Calculated properties

Formula & Space group & Case & Functional & Remark & Result & experiment \\
\hline
trigonal Si$_{3}$N$_{4}$(10$\bar{1}$0) on an orthorhombic CsPbBr$_{3}$(010) substrate & - & - & r²SCAN+rVV10 & - & W$_{sep}$ 1.25 J/m2; shortest nearest-neighbour distance across the interface 2.20 Å; interface dipole potential -1.36 eV & - \\
Bi2CoO3(SO4) & Pbcm & - & r²SCAN+U+rVV10 & - & Bi 6s electron count per atom (filled states) 1.8; centroid of the occupied Bi 6s PDOS (E$_{VBM}$ = 0) -8.38 eV; Bi 6p electron count per atom (filled states) 1.3; centroid of the occupied Bi 6p PDOS (E$_{VBM}$ = 0) -3.76 eV; Co 3d electron count per atom (filled states) 7.2; centroid of the occupied Co 3d PDOS (E$_{VBM}$ = 0) -2.45 eV & - \\
Pb$_{2}$ZrNbO$_{6}$ & R3m & - & DFT-HSE06 & without LO-TO splitting & highest phonon wavenumber at q = 0 (without LO–TO splitting) 762 cm-1 & - \\
Ag$_{3}$Ni electrode on a-HfO$_{2}$ & - & - & DFT-r2SCAN & a learned potential made the glass; this method failed a lab check: effective work function on HfO₂ & effective workfunction Φ$_{eff}$ 4.142 eV & - \\
Ta$_{2}$Ti$_{2}$WRu$_{3}$ & P4mm & (2,2) superlattice & HISS+SOC & - & calculated band-gap energy 0.00 eV & - \\
Ag$_{6}$Si$_{2}$O$_{7}$ & P2/c & - & G0W0@r²SCAN, with spin-orbit coupling where it matters, averaged at 300 K, over all directions & - & mean effective mass of conduction electrons from one-shot GW 0.525 mₑ & - \\
SrF$_{4}$ & C2/m & hole carriers & HSE06 with spin–orbit coupling & - & Seebeck coefficient α for a doping density of 1e+18/cm³ at 900 K 869 μV/K; Seebeck coefficient α for a doping density of 1e+19/cm³ at 900 K 670 μV/K; Seebeck coefficient α for a doping density of 1e+20/cm³ at 900 K 472 μV/K; Seebeck coefficient α for a doping density of 1e+21/cm³ at 900 K 274 μV/K & - \\
SrIrAl$_{2}$ & R$\bar{3}$m & Ir-193 Moessbauer spectrometry & DFT-r2SCAN & - & Ir isomer shift relative to Ir metal 0.73 mm/s & - \\
Zr$_{4}$CoGa$_{12}$ & Im$\bar{3}$m & - & DFT-r2SCAN & - & zirconium electric field gradient (V$_{zz}$) 4.55 ×10²¹ V/m²; EFG asymmetry parameter η at the Zr site 0.00; magnitude of C$_{Q}$(Zr) 19.4 MHz; highest-frequency Zr NQR line 5.81 MHz; cobalt electric field gradient (V$_{zz}$) 0.00 ×10²¹ V/m² & - \\
YRhSb & P-62m & (30-32) surface & DFT-r2SCAN & - & E$_{vac}$ − E$_{F}$ 3.72 eV & - \\
rock-salt PbSe & - & Tl on the Pb site (Tl$_{\mathrm{Pb}}$) & DFT-HSE06 & - & charge-state transition level (0/-1) referenced to the VBM 0.00 eV; charge-state transition level (0/-1) under the CBM 0.72 eV & - \\
La$_{6}$Sb$_{2}$Te$_{3}$Se & C2/m & - & r²SCAN+rVV10 & - & mean atoms-in-molecules (AIM) basin volume for La 24.5 Å^3; mean atoms-in-molecules (AIM) basin volume for Sb 43.1 Å^3; mean atoms-in-molecules (AIM) basin volume for Te 43.2 Å^3; mean atoms-in-molecules (AIM) basin volume for Se 34.9 Å^3 & - \\
olivine-type LiNiPO$_{4}$ & - & - & vdW-DF-cx & without LO-TO splitting & highest phonon wavenumber at q = 0 (without LO–TO splitting) 1079 cm-1 & - \\
Rh$_{3}$Pt$_{2}$Ni & P3m1 & - & DFT-PBEsol & not the ground state & calculated band-gap energy 0.00 eV & - \\
C$_{6}$H$_{15}$ClN$_{4}$O$_{2}$ & P1 & - & r²SCAN+rVV10 & - & effective mass of electrons in the [110] direction 4.3 mₑ; effective mass of electrons at an angle of 18° to the normal of the ab plane 13 mₑ; m$_{e}$* at 31° from [1$\bar{1}$1] 40 mₑ & - \\
La$_{3}$Sc$_{2}$Al$_{3}$O$_{12}$ & Ia$\bar{3}$d & - & DFT-HSE06 & - & magnetization M 0.00 μB/atom & - \\
alpha-FeC$_{2}$O$_{4}$·2H$_{2}$O & - & - & r²SCAN+U+rVV10 & - & root-mean-square displacement of iron atoms along a at 298 K 0.151 Å; b-axis RMS displacement of Fe at 298 K 0.091 Å; root-mean-square displacement of iron along the c axis at 298 K 0.138 Å; root-mean-square displacement of hydrogen atoms along a at 298 K 0.189 Å; b-axis RMS displacement of H at 298 K 0.186 Å; root-mean-square displacement of hydrogen along the c axis at 298 K 0.180 Å & - \\
MgCd2Te3 & Cmc21 & carriers: holes & HSE06 with spin-orbit coupling where it matters, at 300 K & - & hole density-of-states effective mass (HSE06) 0.69 mₑ & - \\
Cu$_{6}$CrO$_{8}$ & Pm$\bar{3}$ & - & r²SCAN+U & - & average volume per atom 10.4 Å3/atom & - \\
Zr$_{3}$Ni & Pnma & - & DFT-r2SCAN & - & hyperbolic bandwidth 0.00 eV; mean imaginary dielectric constant ε₂ due to interband transitions at wavelengths of 800 to 2500 nm 53 & - \\
CsCl-type HfOs & - & - & DFT-r2SCAN & - & shear modulus μ 131 GPa; modulus of elasticity in tension 331 GPa & - \\
LaAlO$_{3}$ & I4/mcm & hole carriers & r²SCAN with spin–orbit coupling & - & Seebeck coefficient α for a doping density of 1e+18/cm³ at 900 K 883 μV/K; Seebeck coefficient α for a doping density of 1e+19/cm³ at 900 K 685 μV/K; Seebeck coefficient α for a doping density of 1e+20/cm³ at 900 K 487 μV/K; Seebeck coefficient α for a doping density of 1e+21/cm³ at 900 K 292 μV/K & - \\
HfTiNi$_{2}$Si$_{2}$ & R3m & ε$_{biax}$ = -1.5% in the (0001) plane & TM & - & calculated lowest direct band-gap energy E$_{dir}$ 1.012 eV & - \\
PdF2-type CoF$_{2}$ & - & - & DFT-r2SCAN & - & average volume per atom 10.6 Å3/atom & CoF2 (P42/mnm): volume 11.68 Å³/atom (293 K, diffraction) \\
α-Sm & R-3m & - & BEEF-vdW & - & longitudinal sound speed c$_{l}$ 3.06 km/s; transverse sound velocity v$_{t}$ 1.77 km/s; Debye temperature θ$_{D}$ 180 K & longitudinal speed of sound 2.89 km/s, transverse speed of sound 1.64 km/s, Debye temperature 169 K (α, 0 K, from elastic constants) \\
La$_{4}$Ir$_{3}$ & C2/m & - & DFT-r2SCAN & - & La 5d contribution to N(E$_{F}$) in states per eV per La atom 0.64; La 4f contribution to N(E$_{F}$) in states per eV per La atom 0.059; Ir 5d contribution to N(E$_{F}$) in states per eV per Ir atom 0.16 & - \\
Li6PuO6 & R-3m & - & r²SCAN+U & - & shortest Li–O distance 1.94 Å; shortest Pu–O distance 2.08 Å & - \\
Sr$_{2}$Mg$_{5}$Zn$_{5}$ & Pmmm & - & DFT-r2SCAN & - & elastic constant C$_{44}$ 24.7 GPa; elastic constant C$_{55}$ 33.1 GPa; elastic constant C$_{66}$ 37.2 GPa & - \\
CuCdScS3 & Cm & - & SevenNet-l3i5 (machine-learned potential) & - & polycrystalline shear modulus in the Voigt-Reuss-Hill approximation 14.13 GPa; Hill-averaged Young's modulus 39.28 GPa; isotropic Poisson ratio (VRH) 0.390; longitudinal acoustic velocity (polycrystalline average) 4.523 km/s; polycrystalline transverse sound velocity 1.924 km/s; Debye temperature from elastic wave velocities 227.7 K & - \\
VW$_{3}$ & Fm$\bar{3}$m & - & DFT-r2SCAN & - & spin polarization P of the electric current (P < 0 for minority spin) 0.00 %; ħω_p (minimum over directions) 6.88 eV; largest principal plasma frequency 6.88 eV; resistivity–mean free path product 9.3 10⁻¹⁶ Ω m²; best-axis resistivity scaling figure of merit ρ$_{0}$ × λ 9.3 10⁻¹⁶ Ω m²; ρ × λ (worst-case axis) 9.3 10⁻¹⁶ Ω m² & - \\
Ba$_{5}$Ga$_{6}$O$_{14}$ & Cmc2$_{1}$ & - & r²SCAN+rVV10 & - & lowest optical phonon frequency at Γ -7 cm-1; highest Γ-point phonon frequency including LO–TO splitting 754 cm-1 & - \\
bcc V(110) on a spinel MgSc$_{2}$S$_{4}$(100) substrate, lattice match 2 & - & - & r²SCAN+rVV10 & this method failed a lab check: work of separation & W$_{sep}$ 2.22 J/m2 & - \\